C10H8AgN2O10V4 (No. 2); r2SCAN+rVV10; states at the Fermi level 0.065 per eV per atom
triclinic Mg2V2O7 (001)/cubic PbSe (110) junction; r2SCAN+rVV10 with HSE06 band edges; valence offset (film less substrate) -3.62 eV
epsilon-VO(PO4) (Cc), Mn on V's site; r2SCAN, against HSE06's band edges; defect's donor level, below the conduction-band bottom 2.52 eV; defect's acceptor level, above the valence-band top 2.18 eV; defect's deepest level, from the nearer band edge 1.12 eV
CaPd4In (No. 216); r2SCAN; mean Bader charge (Ca) 1.39 e; mean Bader charge (Pd) -0.46 e; mean Bader charge (In) 0.46 e
CeCoB4 (No. 55); r2SCAN; bulk modulus 198 GPa
RhPtZnCd (No. 47); HSE06; density of states within about 0.2 eV of the Fermi level 0.197 states/eV per atom; shear modulus (Hill average) 60.47 GPa; Young's modulus (Hill average) 161.6 GPa; Poisson's ratio (Hill average) 0.336; longitudinal speed of sound in a polycrystal 4.361 km/s; transverse speed of sound in a polycrystal 2.166 km/s
NbS2ICl (No. 2); r2SCAN+rVV10; density 4.21 g/cm³; energy above competing phases 7 meV/atom; cohesive energy 4.13 eV/atom
PdTeO4 (C2/c); r2SCAN; volume 16.4 Å³ per atom
lithium cyanamide (No. 139), interstitial Li, in the growth that favours it most; r2SCAN with HSE06 band edges (remark: further charges may be stable); formation energy with Fermi level in mid gap 0.14 eV
C14H12O3 (P-1); HSE06; calculated least direct gap 3.93 eV; calculated band gap with spin-orbit coupling 3.90 eV
CoNi4GeTe2 (No. 160); r2SCAN; calculated band gap 0.00 eV
TlLaF4 (P4/mmm), (103) surface; r2SCAN; surface energy 0.29 J/m²
Ba5Nb4O15 (No. 164), p-type carriers; HSE06 + spin-orbit coupling; Seebeck coefficient at 900 K (doping 1e+18 per cm³) 836 μV/K; Seebeck coefficient at 900 K (doping 1e+19 per cm³) 638 μV/K; Seebeck coefficient at 900 K (doping 1e+20 per cm³) 440 μV/K; Seebeck coefficient at 900 K (doping 1e+21 per cm³) 240 μV/K
Yb3InC (Pm-3m); r2SCAN; states at the Fermi level per eV per atom of its element (Yb 5d) 0.61; states at the Fermi level per eV per atom of its element (Yb 4f) 2.58; states at the Fermi level per eV per atom of its element (In 5s) 0.015; states at the Fermi level per eV per atom of its element (In 5p) 1.10; states at the Fermi level per eV per atom of its element (C 2p) 0.76
Cs2TcCl4F2 (No. 12); r2SCAN+rVV10; volume 25.9 Å³ per atom
MgBeSn2As4 (No. 82); r2SCAN + spin-orbit coupling (remark: The undoped crystal's own electrons and holes change the coefficient by 10 μV/K or more up to 10¹⁸ per cm³ at 900 K, and the second set's often at heavier doping and lower temperature too. Those values hang on the gap, and on giving electrons and holes the same relaxation time. r2SCAN usually makes a gap too narrow. HSE06 gives these bands a gap of 1.20 eV); undoped Seebeck coefficient with scattering by density of states (600 K) -496 μV/K; undoped Seebeck coefficient with scattering by density of states (900 K) -347 μV/K
NaEuPd2Sn4 (No. 38); r2SCAN; magnetisation 0.44 T; spin polarisation at Fermi level 20 %
Sr2ZnWO6 (Fm-3m), electrons; HSE06 + spin-orbit coupling; Seebeck coefficient at 900 K (doping 1e+18 per cm³) -831 μV/K; Seebeck coefficient at 900 K (doping 1e+19 per cm³) -633 μV/K; Seebeck coefficient at 900 K (doping 1e+20 per cm³) -434 μV/K; Seebeck coefficient at 900 K (doping 1e+21 per cm³) -236 μV/K
Al4Sb3As (P-43m), interstitial H; HSE06; transition level above valence band (+1/-1) 0.71 eV; transition level below conduction band (+1/-1) 0.73 eV
NiCu6 (R-3); EAM (force field) (remark: without LO-TO splitting); top optical phonon 261 cm⁻¹
film of tetragonal MoB (001) on tetragonal NbAs (001); r2SCAN+rVV10; shortest distance across 2.30 Å
Cd2ScNbO6 (No. 14); r2SCAN; field gradient Vzz (Nb) 3.20 ×10²¹ V/m²; field gradient's asymmetry (Nb) 0.40; quadrupole coupling size (Nb) 24.7 MHz; highest NQR line (Nb) 4.07 MHz
Sr2CeNpN4 (No. 10); r2SCAN; other spins edge below the valence band top 1.19 eV; other spins edge above the conduction band bottom 0.13 eV
Sr2TaMoO6 (No. 87), (110) surface, outermost layer O, subsurface TaMoO2, from the bulk band edges; r2SCAN+U; surface ionization energy 4.22 eV
C5N5S3Cl (P21/c); r2SCAN+rVV10; mean Bader basin volume (C) 7.8 Å³; mean Bader basin volume (N) 16.2 Å³; mean Bader basin volume (S) 24.5 Å³; mean Bader basin volume (Cl) 27.1 Å³
In3AuAl3Ge2 (No. 189); MACE-MPA-0 (machine-learned potential) (remark: without LO-TO splitting); top optical phonon 207 cm⁻¹
KPbInF6 (Imma); r2SCAN; distance to the next valence band 0.45 eV
Na2H2P2O7·6H2O (No. 15); r2SCAN+rVV10; elastic constant (C11) 58.2 GPa; elastic constant (C12) 18.4 GPa; elastic constant (C13) 23.4 GPa; elastic constant (C22) 58.9 GPa; elastic constant (C23) 17.1 GPa; elastic constant (C33) 46.1 GPa
HfTi3Si4 (No. 6), (010) surface; r2SCAN; surface energy 1.98 J/m²
SrCa(CO3)2 (No. 26), Ca vacancy, in the growth that favours it most; r2SCAN with HSE06 band edges (remark: further charges may be stable); formation energy with Fermi level in mid gap -0.64 eV
baddeleyite titanium dioxide, pH: 7; a Pourbaix diagram (r2SCAN, with tabulated energies of ions and oxides); driving force to decompose in water at pH 7 and 1.23 V 0.00 eV per atom; share of its atoms other than O and H that dissolve or leave as gas at pH 7 and 1.23 V 0.00 %; volume of the solids with oxygen that it turns into at pH 7 and 1.23 V, over its own 0.0
CdZnTe2 (Cm), Te on Zn's site, site 2a at 0.49 0 0.49; r2SCAN+rVV10 with HSE06 band edges; transition level above valence band (+2/+1) 0.10 eV; transition level below conduction band (+2/+1) 1.73 eV; transition level above valence band (+1/0) 0.42 eV; transition level below conduction band (+1/0) 1.41 eV; transition level above valence band (0/-1) 1.14 eV; transition level below conduction band (0/-1) 0.70 eV